* trigonal Co2Rh7 in P-31m, trigonal: r2SCAN meta-GGA resistivity–mean free path product along the worst axis 14.4 ×10⁻¹⁶ Ω m²
* trigonal BaCa2Bi2 in P-3m1, trigonal: r²SCAN shifted to the HSE06 gap + spin-orbit coupling calculated E_onset − E_g 0.16 eV, absorption threshold for vertical transitions at α = 10 μm⁻¹ 1.63 eV, absorption coefficient at 589 nm from direct transitions 22 per μm, ideal solar cell efficiency η (thickness L = 0.5 μm, direct absorption) 28.4 %
* tetragonal Zn2SnGeP4 in I-4, tetragonal: r2SCAN meta-GGA (remark: signs depend on the cell's orientation) optical-phonon contribution to the Pockels tensor element r63 -0.42 pm/V, optical-phonon contribution to the Pockels tensor element r41 -0.41 pm/V, optical-phonon contribution to the Pockels tensor element r51 -0.04 pm/V, optical-phonon contribution to the Pockels tensor element r13 -0.08 pm/V
* triclinic C15H20Cl2SiZr in P-1, triclinic: r²SCAN+rVV10 electron effective mass m* 24.00 mₑ
* tetragonal ErTiSi in P4/nmm, tetragonal: r2SCAN meta-GGA Er 5d partial density of states at the Fermi level per eV per Er atom 0.54, Ti 3d partial density of states at the Fermi level per eV per Ti atom 0.51, Si 3p partial density of states at the Fermi level per eV per Si atom 0.10
* GdRh5 in P6/mmm: r2SCAN meta-GGA average QTAIM charge of Gd 1.71 e, average QTAIM charge of Rh -0.34 e
* cubic MoMnAs in F-43m, cubic: r2SCAN meta-GGA bulk elastic modulus 219 GPa
* orthorhombic Mg3V2O8 in Cmce, orthorhombic, +1.5% biaxial strain in the (100) plane: r2SCAN meta-GGA lattice parameter along the a axis 5.973 angstrom, lattice constant b 11.61 angstrom, unit cell dimension c 8.414 angstrom, crystal density 3.447 g/cm^3, ⟨d_NN⟩ 1.796 angstrom, min. O–1NN distance 1.695 angstrom [lab value: Mg3V2O8 (Cmce): a = 6.061, b = 11.44, c = 8.312 Å (powder XRD, on the paper's own axes); unstrained Mg3V2O8 (orthorhombic, Cmce): density = 3.473 g/cm³ (calculated crystallographic density)]